DFT results

We ran r2SCAN+rVV10 on As3 Ge1 K1 Na4 [Pnma, orthorhombic] and found that its pressure derivative of the band gap is -41.5 meV/GPa, its calculated slope of E<sub>g</sub> versus the natural logarithm of volume is 1.13 eV, its calculated volume deformation potential of the minimum direct band gap is 0.33 eV and its bulk modulus under hydrostatic loading is 27.2 GPa.
When titanium aluminide (101) on top of RuGa<sub>2</sub> (001), lattice match 2 is calculated with r2SCAN+rVV10 (remark: this method failed a lab check: work of separation), the work of interfacial separation is 3.90 J m⁻².
When a Li atom occupying a Zn lattice site (LiZn) in As4 Si1 Sn1 Zn2 [I-4, tetragonal] (2c site (0, 0.5, 0.25)) is calculated with r2SCAN with HSE06 band edges, the E(0/-) - E<sub>VBM</sub> is 0.02 eV and the E<sub>CBM</sub> - E(0/-) is 1.34 eV.
When FePO<sub>4</sub> (iron phosphate) [Cmcm, orthorhombic] is calculated with derived from displacements and Berry phases for the dielectric response (r2SCAN+U), the ω<sub>min</sub> of the polar optical modes is 167 1/cm.
When Bi4 Ni2 Rh1 [C2/m, monoclinic] is calculated with r2SCAN meta-GGA, the CIE L* is 80, the CIELAB red-green coordinate a* is 1, the yellowness (b*) is 2 and the colour coordinate C* (CIELAB) is 2.
We ran r2SCAN+rVV10 on monolayer WSSe (Se side down) on PtTe2 and found that its W<sub>ad</sub> (unrelaxed) is 0.281 J m⁻², its interface distance d is 3.57 Å, its work function Φ of the contact is 4.39 eV and its vacuum level shift on adding the 2D layer is 0.666 eV.
We ran r2SCAN+rVV10 on Bi1 Cu1 Se3 Sr1 [P2<sub>1</sub>/m, monoclinic] and found that its specific isochoric heat capacity c<sub>v</sub> at T = 298 K is 0.244 J g⁻¹ K⁻¹.
When Cl3 Cu1 H4 N1 [P-4m2, tetragonal] is calculated with r2SCAN meta-GGA, the total magnetic moment per atom is 0.00 μB per atom.
We ran r2SCAN meta-GGA on Ag2 Cr1 F6 [P321, trigonal] and found that its volume is 14.3 A^3/atom.
When BiMgPuO6 [P-31c] is calculated with r2SCAN meta-GGA, the distance to the convex hull is 39 meV atom⁻¹, the cohesive energy E<sub>c</sub> is 4.89 eV atom⁻¹, the volumetric mass density is 7.72 g/cm³ and the formation energy E<sub>f</sub> calculated with spin–orbit coupling (SOC) is -2.203 eV atom⁻¹.
We ran r2SCAN meta-GGA on the (152) surface of CdZn4Se4S [Imm2] and found that its surface energy σ is 0.43 J m⁻².
When Ba2 Pb1 Se4 Sr1 [P2/m, monoclinic] (biaxially strained by +1.5% in the (001) plane) is calculated with LDA (VWN), the calculated band gap is 2.07 eV.
We ran r2SCAN+U+rVV10 on the (010) surface plane of Mo1 O7 Si2 [P2/c, monoclinic] and found that its surface ionization energy is 8.67 eV.
We ran HSE06 hybrid DFT on Ca1 S6 Sr1 [P-4, tetragonal] and found that its volume is 21.5 A^3/atom.
When Al vacancy in Cu2AlBSe4 [I-4] is calculated with r2SCAN with HSE06 band edges (remark: further charges may be stable), the unpaired electron count at charge -1 is 2, the unpaired electron count at charge -2 is 1 and the unpaired electron count at charge -3 is 0.00.
We ran r2SCAN+rVV10 on amorphous GeSbTe (atomic ratio Ge:Sb:Te = 23:37:40) (remark: a learned potential made the glass) and found that its harmonic heat capacity at 500 K is 0.219 J g⁻¹ K⁻¹ and its harmonic heat capacity at 600 K is 0.220 J g⁻¹ K⁻¹.
We ran r2SCAN+rVV10 on AgSbS [Pnma] and found that its electron effective mass m<sub>e</sub>* along the b direction is 0.21 m₀, its electron effective mass along the c axis is 0.58 m₀ and its effective electron mass in the a direction is 2.5 m₀.
When Th2NSbO [I-4m2] is calculated with MACE-MPA-0 (machine-learned potential), the compression modulus is 98 GPa.
We ran r2SCAN meta-GGA on a neutral Y vacancy in perovskite YGaO3 [Pnma] (Y-rich) and found that its E<sub>form</sub> is 13.66 eV.
We ran r2SCAN meta-GGA on a neutral In vacancy in RbInTe2 [I4/mcm] and found that its M<sub>tot</sub>(with vacancy) − M<sub>tot</sub>(pristine) is 1 Bohr magnetons.
We ran r2SCAN meta-GGA on MgWO4 [Pbcn] and found that its electronic contribution to the dielectric constant is 4.16, its ionic dielectric constant ε<sub>ion</sub> is 10.1, its refractive index is 2.04, its double refraction is 0.135, its normal-incidence reflectance below the band gap is 0.117 and its α<sub>e</sub> is 8.20 Å³ per formula unit. Experimentally, MgWO4 (P2/c) has a refractive index of 2.016 (at 1064 nm, middle principal value, prisms).
We ran HSE06+BSE on alpha-carbon tetrafluoride [C2/c, monoclinic] (2 GPa) and found that its binding energy E<sub>b</sub> of the lowest-energy direct exciton is 3.377 eV, its E<sub>X</sub> (lowest bright state) is 9.930 eV and its BSE refractive index at 589 nm is 1.380.
We ran HSE06 hybrid DFT on Fr1 N2 V1 [Fd-3m, cubic] and found that its calculated minimum direct band gap is 1.25 eV, its calculated E<sub>g</sub>^SOC is 1.23 eV and its calculated minimum vertical band gap in the presence of SOC is 1.25 eV.
We ran r2SCAN meta-GGA on Ba1 Ga1 Ge1 Ir2 [I4mm, tetragonal] and found that its partial DOS of Ba 5d states at E<sub>F</sub> per eV and Ba atom is 0.37, its partial DOS of Ir 5d states at E<sub>F</sub> per eV and Ir atom is 0.34, its partial DOS of Ga 4s states at E<sub>F</sub> per eV and Ga atom is 0.070, its partial DOS of Ga 4p states at E<sub>F</sub> per eV and Ga atom is 0.22, its partial DOS of Ge 4s states at E<sub>F</sub> per eV and Ge atom is 0.045 and its partial DOS of Ge 4p states at E<sub>F</sub> per eV and Ge atom is 0.23.
We ran DFT (PBEsol) on Ba3SiO [Imma] (at 6 GPa) and found that its volume is 26.4 A^3/atom.
We ran r2SCAN meta-GGA on PrMgSn [Pnma] and found that its Mg-site V<sub>zz</sub> is 0.45 ×10²¹ V/m², its EFG asymmetry parameter η at the Mg site is 0.77, its modulus of the magnesium nuclear quadrupole coupling e²Qq/h is 2.17 MHz, its highest ν<sub>NQR</sub>(Mg) is 0.597 MHz, its Sn-site V<sub>zz</sub> is 11.6 ×10²¹ V/m² and its EFG asymmetry parameter η at the Sn site is 0.13.
We ran r2SCAN meta-GGA on Ba8 Bi1 Si6 [Pbcn, orthorhombic] and found that its Ba 5p orbital occupancy per atom is 6.0, its centre of gravity of the occupied Ba 5p states with respect to the Fermi energy is -14.34 eV, its Si 3p orbital occupancy per atom is 3.6, its Bi 6s orbital occupancy per atom is 1.9, its centre of gravity of the occupied Bi 6s states with respect to the Fermi energy is -10.42 eV and its Bi 6p orbital occupancy per atom is 4.9.
When Cl12 Cs4 Ge3 Pb1 [Im-3m, cubic] is calculated with HSE06 hybrid DFT, the calculated E<sub>g</sub>^SOC is 1.11 eV.
When Pd4AgSb [C2/m] is calculated with r2SCAN meta-GGA, the reflectivity for light of wavelength 450 nm is 51 %, the reflectivity for light of wavelength 550 nm is 58 %, the reflectivity for light of wavelength 633 nm is 62 % and the reflectivity for light of wavelength 650 nm is 63 %.
We ran r2SCAN+rVV10 on Br5 Mg1 Rb3 [I4/mcm, tetragonal] and found that its average Bader charge of Rb is 0.85 e, its average Bader charge of Mg is 1.69 e and its average Bader charge of Br is -0.85 e.
When Mg2AlVO6 [R3] is calculated with r2SCAN meta-GGA, the maximum e<sub>33</sub> over all directions is 3.81 C/m², the maximum longitudinal piezoelectric coefficient d<sub>33</sub>* is 28.4 pC/N, the highest shear-mode piezoelectric charge coefficient is 54.1 pC/N, the hydrostatic charge coefficient d<sub>h</sub> (absolute value) is 14.2 pC/N, the maximum longitudinal piezoelectric voltage coefficient g<sub>33</sub>* is 96.3 mV m/N and the largest squared electromechanical coupling coefficient for thickness vibration is 25.0 %.
We ran r2SCAN meta-GGA on Hf2Pd9Pt [P4/mmm] and found that its CIE L* is 81, its CIELAB red-green coordinate a* is -1, its yellowness (b*) is 1 and its colour coordinate C* (CIELAB) is 2.